1. rock-salt EuS [Fm-3m]: vdW-DF-cx volume 23.8 Å³ per atom [observed: volume = 26.58 Å³/atom (diffraction)]
2. Zn₂Tm₅Te₂ [Cmce]: r2SCAN+rVV10 formation energy -0.85 eV per atom
3. CaMgSe2 [P4/mmm]: r2SCAN with spin–orbit coupling valence split off energy 0.40 eV, valence spin splitting 0.00 meV, valence spin splitting coefficient α 0.00 eV Å, conduction spin splitting 0.00 meV, conduction spin splitting coefficient α 0.00 eV Å
4. Ga₂InY₃La₃Ge₃ [C2]: HISS volume 26.2 Å³ per atom
5. Pb31MoSe32 [I4/mmm]: r2SCAN+rVV10 volume 28.7 Å³ per atom
6. NiCr₂V₃P₆O₂₄ [P1]: r2SCAN+U site moments (Ni) 1.72 μB
7. C₁₀H₁₄CoN₈O₂ [P1̄]: r2SCAN+rVV10 shear modulus 7.5 GPa, Young's modulus 19.6 GPa, Poisson ratio 0.31, density 1.67 g/cm³, hydrostatic bulk modulus 15.0 GPa, universal anisotropy index 3.2
8. Sn₃In₂Rh₆B₂ [P6̄2m]: r2SCAN width of hyperbolic range 0.00 eV, mean interband ε2 from 800 to 2500 nm 33
9. ML molybdenum ditelluride supported on indium(001): r2SCAN+rVV10 unrelaxed work of separation 0.424 J/m², spacing 3.374 Å, work function of the contact 4.030 eV, change of vacuum level on adding the sheet 0.142 eV
10. CaAlSiO4F [C2/c]: r2SCAN mean phonon frequency (Ca) 224 cm-1, mean phonon frequency (Al) 436 cm-1, mean phonon frequency (Si) 595 cm-1, mean phonon frequency (O) 512 cm-1, mean phonon frequency (F) 384 cm-1
11. Hf₃O₃N₂ [Cm], nitrogen on the oxygen site (N_O), site 2a at 0.11 0 0.18: r2SCAN with HSE06 band edges (remark: further charges may be stable) zero phonon line (electron capture at charge 0) 4.02 eV, relaxation energy (electron capture at charge 0) 0.85 eV, mean phonon energy (electron capture at charge 0) 50 meV, lower bound on the Huang Rhys factor (electron capture at charge 0) 16.9, classical barrier to nonradiative capture (electron capture at charge 0) 2.96 eV, emission peak if radiative (electron capture at charge 0) 3.17 eV
12. AlInCu₂S₄ [I4̄], p-type carriers: HSE06 with spin–orbit coupling highest power factor over relaxation time (300 K) 22 ×10¹⁰ W/(m K² s), highest power factor over relaxation time (600 K) 52 ×10¹⁰ W/(m K² s), highest power factor over relaxation time (900 K) 71 ×10¹⁰ W/(m K² s)
13. In₃Pr₇O₂ (010) surface [Cmmm]: RPBE adsorption energy of N by RPBE -0.16 eV
14. MnBeO₂ [I4̄2d]: r2SCAN (remark: not the ground state) mean electron effective mass 0.38 electron masses
15. Ba2Si [Pnma]: r2SCAN mean phonon frequency 102 cm-1, Debye temperature of the mean phonon frequency 195 K, widest phonon gap 45 cm-1, zero point energy 19.0 meV/atom, isochoric specific heat at 298 K 0.241 J/(g K)
16. HfTe3 [P21/m]: r2SCAN+rVV10 formation energy -0.73 eV per atom
17. RhMgNaH₆ [F4̄3m]: r2SCAN electron density of states mass 1.1 m_e, effective density of conduction states at 300 K 3e+19 per cm³, distance to the next conduction band 2.71 eV, hole mass 0.93 m_e, hole density of states mass 6.5 m_e, effective density of valence states at 300 K 4.2e+20 per cm³
18. SrHgSe₂O₆ [R3̄]: r2SCAN nearest neighbours (Se–O) 1.71 Å, nearest neighbours (Hg–O) 2.43 Å, nearest neighbours (Sr–O) 2.59 Å
19. CoTi₂Zr₂ [C2/m]: r2SCAN permittivity at 633 nm (ε1) -2.1, permittivity at 633 nm (ε2) 25
20. Au₂Ru₂La₇ [Imm2]: r2SCAN field gradient Vzz (Ru) -12.6 ×10²¹ V/m², field gradient's asymmetry (Ru) 0.63, quadrupole coupling size (Ru) 140 MHz, highest NQR line (Ru) 39.4 MHz
21. amorphous Ta66N34: r2SCAN (remark: a learned potential made the glass; some cells are partly ordered) harmonic heat capacity (500 K) 0.187 J/(g K), harmonic heat capacity (600 K) 0.191 J/(g K)
22. CrI₂ (chromium(II) iodide) [I4₁/amd]: r2SCAN+rVV10 net magnetic moment 0.00 μB per atom
23. ordered Hf₀.₅Ti₀.₅O₂ [I4̄m2]: r2SCAN formation energy -3.52 eV per atom [observed: HfTiO4 (orthorhombic alpha-PbO2 type, disordered, Pbcn): formation enthalpy = -2034 kJ/mol (powder, 298 K, oxide-melt solution calorimetry with tabulated oxide enthalpies)]
24. ordered LaSe₁.₇₅S₀.₂₅ [P1], p-type carriers: r2SCAN with spin–orbit coupling (remark: The undoped crystal's own electrons and holes change the coefficient by 10 μV/K or more up to 10¹⁹ per cm³ at 600 K and up to 10¹⁹ at 900 K, and the second set's often at heavier doping and lower temperature too. Those values hang on the gap, and on giving electrons and holes the same relaxation time. r2SCAN usually makes a gap too narrow) highest power factor over relaxation time (300 K) 28 ×10¹⁰ W/(m K² s), highest power factor over relaxation time (600 K) 56 ×10¹⁰ W/(m K² s), highest power factor over relaxation time (900 K) 78 ×10¹⁰ W/(m K² s)
25. ordered Hg₀.₂₅Zn₀.₇₅O [Pmn2₁]: r2SCAN thermal expansion at 300 K (a) 4.0 ppm/K, thermal expansion at 300 K (b) 3.0 ppm/K, thermal expansion at 300 K (c) 3.6 ppm/K
26. melt-quenched amorphous In₁₉Sb₈Te₇₃ (at.%): r2SCAN+rVV10 (remark: a learned potential made the glass) density 5.771 g/cm³, Young's modulus 22.407 GPa, mean coordination 2.877, mean bond length 2.870 Å, formation energy -0.118 eV/atom
27. BaAg2O4 [I41/a], electrons: HSE06 with spin–orbit coupling (remark: The electrons are so heavy that they may hop rather than move in bands, which the calculation assumes) Seebeck coefficient at 600 K (doping 1e+18 per cm³) -810 μV/K, Seebeck coefficient at 600 K (doping 1e+19 per cm³) -611 μV/K, Seebeck coefficient at 600 K (doping 1e+20 per cm³) -413 μV/K, Seebeck coefficient at 600 K (doping 1e+21 per cm³) -215 μV/K
28. Rb₂Ni(H₂P₂O₇)₂·2H₂O (100) surface [P1̄], O termination above H: r2SCAN+U moment within spheres of topmost atoms (Ni) 1.74 μB
29. Cu₂Mg₂Sr₃As₄ [P3̄m1]: r2SCAN energy above hull 7 meV/atom, cohesive energy 3.59 eV/atom, density 4.75 g/cm³
30. InI2Br [P-1]: r2SCAN+rVV10 calculated least direct gap 2.18 eV, calculated band gap with spin-orbit coupling 1.95 eV
31. cubic aluminum(110) on top of cubic rubidium oxide (110), lattice match 3: r2SCAN+rVV10 with HSE06 band edges (remark: this method failed a lab check: a barrier's change between two metals on one substrate) electron barrier 0.344 eV, hole barrier 2.40 eV
32. FePd₇ [Fm3̄m]: TM net magnetic moment 0.75 μB per atom